First-principles data

Q: What does r2SCAN give for tetragonal Ni7GeSi2 [I4/mmm, tetragonal]?
A: The lightness (L*) is 81, the CIELAB a* is 1, the yellowness (b*) is 8 and the chroma C* is 8.

Task: estimate the r2SCAN result for monoclinic BaV12S16 [Cm, monoclinic].
Answer: Curie–Weiss temperature -707 K

Task: estimate the r2SCAN result for orthorhombic Li8Sb2Se [Immm, orthorhombic].
Answer: energy above hull (E_hull) 37 meV atom⁻¹, energy of cohesion 2.73 eV atom⁻¹, crystallographic density Dx 3.13 g cm⁻³ and ΔHf (incl. SOC) -0.891 eV atom⁻¹

Task: estimate the PBEsol result for W2VCo2Si4 [P3m1] (remark: without LO-TO splitting).
Answer: highest phonon wavenumber at q = 0 (without LO–TO splitting) 418 cm⁻¹

Q: What does HSE12s give for L21 Co2MnGa (remark: doubtful)?
A: The lowest ω_opt(Γ) (< 0 if imaginary) is 166.3 cm⁻¹.

Task: estimate the MS2 result for cubic TiS2 [Fd-3m].
Answer: calculated energy gap 0.00 eV
When TiS2 (P-3m1) is measured, the band gap is 0.3 eV (give or take 0.1, an indirect gap, at an unstated temperature, by angle-resolved photoemission, on a nearly stoichiometric sample).

Task: estimate the r2SCAN result for EuZn2Si2 [I4/mmm].
Answer: Drude plasma frequency 3.52 eV, rms Fermi velocity ⟨v_F²⟩^(1/2) 6.31 ×10⁵ m/s, ρλ 27.9 ×10⁻¹⁶ Ω m², smallest principal plasma frequency 3.04 eV, Drude plasma energy (maximum over directions) 3.74 eV and ρ0λ along the best axis 25.8 ×10⁻¹⁶ Ω m²

Q: What does r2SCAN+rVV10 give for orthorhombic CuTe(001) on an orthorhombic SiSe2(100) substrate (remark: this method failed a lab check: work of separation)?
A: The ideal work of separation is 0.14 J/m².